Crystal, Space group, System, Theory, Remark, Result, expt.
monoclinic Sr2Pd2Sb, "C2/c, No. 15", -, r2SCAN+rVV10, -, elastic stiffness constant C11 99.3 GPa; elastic stiffness constant C12 45.7 GPa; elastic stiffness constant C13 47.5 GPa; elastic stiffness constant C22 94.3 GPa; elastic stiffness constant C23 50.7 GPa; elastic stiffness constant C33 95.9 GPa, -
hexagonal TaNbPd6, "P-6m2, No. 187", (11-20) in-plane biaxial strain of +2%, optB88-vdW, -, D(E) averaged from about 0.2 eV below to about 0.2 eV above E_F 0.514 states/eV per atom, -
rocksalt GaTe, "Fm-3m, No. 225", +1.5% [001] uniaxial strain, r2SCAN, -, crystallographic density D_x 6.468 g/cm3; mean nearest-neighbour (NN) spacing 2.918 angstrom; shortest Te nearest-neighbour distance 2.918 angstrom; maximum distance from Te to its first-shell neighbors 2.974 angstrom; mean transverse strain ε_trans -0.404 %, "unstrained GaTe (monoclinic, C2/m): density 5.44 g/cm³"
anti-Ruddlesden-Popper Na4OI2, -, hole transport, r2SCAN+SOC, "The holes are so heavy that they may hop rather than move in bands, which the calculation assumes", "S (300 K, doping 1e+18 cm⁻³) 729 μV K⁻¹; S (300 K, doping 1e+19 cm⁻³) 531 μV K⁻¹; S (300 K, doping 1e+20 cm⁻³) 338 μV K⁻¹; S (300 K, doping 1e+21 cm⁻³) 170 μV K⁻¹", -
CrSiS3, R-3, -, r2SCAN+rVV10, not the ground state, "crystallographic density D_x 3.100 g/cm3; mean nearest-neighbour (NN) spacing 2.206 angstrom; length of lattice vector a 5.921 angstrom; c lattice constant 18.66 angstrom; ⟨d_NN⟩ (S site, 3-fold coordination) 2.349 angstrom", -
monoclinic LiPaI6, "C2, No. 5", -, r2SCAN+rVV10, -, energy above hull (E_hull) 0.0 meV atom⁻¹; cohesive energy of the solid 3.28 eV atom⁻¹; crystallographic density D_x 5.18 g/cm3; E_form (SOC) -1.131 eV atom⁻¹, -
cubic CaPt4Tl, "F-43m, No. 216", -, r2SCAN, -, CIELAB lightness 81; CIE 1976 a* coordinate 3; CIE b* -1; CIELAB chroma 3, -
cubic Gd3Cu3Sb4, "I-43d, No. 220", -, HSE06, -, optical permittivity ε_opt 21.1; refractive index 4.59; linear birefringence 0.000; normal-incidence reflectance below the band gap 0.412; electronic polarizability α_e 46.2 Å³ per formula unit, -
YF3(101) (Pnma) on top of BiI3(0001) (R-3), -, -, r2SCAN+rVV10, -, interfacial work of separation 0.198 J/m2; minimum distance across the interface d_min 3.09 angstrom; interface dipole barrier 0.0628 eV, -
spinel NiCr2O4, "Fd-3m, No. 227", -, MS2, -, average volume per atom 10.2 A^3/atom, "volume 10.24 Å³/atom (302 K, diffraction)"
monoclinic MgFe2Cr3O8, "Cm, No. 8", -, r2SCAN+U, -, bulk modulus 186 GPa, -
CsHg2InBr4, P1, -, r2SCAN+rVV10 shifted to the HSE06 gap, -, threshold energy for direct absorption of 1 per micrometer 3.05 eV; calculated excess of the optical onset over the energy gap 0.14 eV; threshold energy for direct absorption of 10 per micrometer 3.92 eV; absorption coefficient at 589 nm from direct transitions 0.00 per μm; ideal PCE at 0.5 μm absorber thickness (direct transitions only) 3.8 %, -